Zn3CdSe4 (P-43m) was studied in PBEsol, where its mean linear expansion coefficient α at 300 K equals 6.697 ppm/K, its Gruneisen gamma at 300 K equals 0.747, its Cp(300 K) equals 191.04 J/(mol K) and its S(298.15 K) equals 303.76 J/(mol K).
Within a learned potential, harmonic, at constant volume, on a structure that the potential relaxed and DFT didn't, SnSrBaO4 (C2/m, #12) is found to have a MLIP harmonic CV(298 K) of 145.6 J/(mol K).
AgLi3Br4 (Pm-3m, #221) was studied in PBEsol (remark: doubtful), where its Gruneisen gamma at 300 K equals 2.111 and its Cp(300 K) equals 206.00 J/(mol K).
Mn5Na2I12 (P2/m, #10) (element: I) was studied in PET-OMat, harmonic (on a structure that the potential relaxed and DFT didn't), where its first phononic band gap edge ratio from a machine-learned interatomic potential (upper/lower, 1 when there is no gap) equals 1, its MLIP zero-point energy E_ZPE equals 15.9 meV atom⁻¹, its vibrational entropy at 298 K by a learned potential equals 960 J/(mol K), its MLIP harmonic CV(298 K) equals 466 J/(mol K) and its I-projected average phonon frequency ⟨ω⟩ (ML potential) equals 69 cm⁻¹.
Experimentally, Pt (Fm-3m) has a linear thermal expansion coefficient of 9.1 10⁻⁶/K (298 to 373 K), a Grüneisen parameter of 2.54 (fcc, 298 K, from expansion, compressibility and heat capacity), a heat capacity of 25.9 J/(mol K) (298.15 K, evaluated compilation) and a standard entropy of 41.63 J/(mol K) (298.15 K). Pt (Fm-3m) was studied in PET-OMAD-S (machine-learned potential), where its mean linear expansion coefficient α at 300 K equals 9.483 ppm/K, its Gruneisen gamma at 300 K equals 2.802, its Cp(300 K) equals 24.75 J/(mol K) and its S(298.15 K) equals 40.35 J/(mol K).
Within PBEsol, harmonic, at constant volume, VHfH3 (P4/nmm, #129) (element: H) is found to have a harmonic Cv(298 K) from PBEsol of 53.5 J/(mol K).
Within r2SCAN, harmonic, at constant volume, V2ZrO7 (R-3, #148) is found to have a r2SCAN harmonic phonon heat capacity at 298 K of 183 J/(mol K).
Ru2SrSi2 (I4/mmm, #139) was studied in r2SCAN, harmonic, where its high-to-low edge ratio of the lowest-lying vibrational band gap at the r2SCAN level (1 if no gap opens) equals 1.26, its zero-point energy (r2SCAN) equals 43.1 meV atom⁻¹, its DFT (r2SCAN) vibrational entropy at T = 298 K equals 135.5 J/(mol K) and its r2SCAN harmonic phonon heat capacity at 298 K equals 110.5 J/(mol K).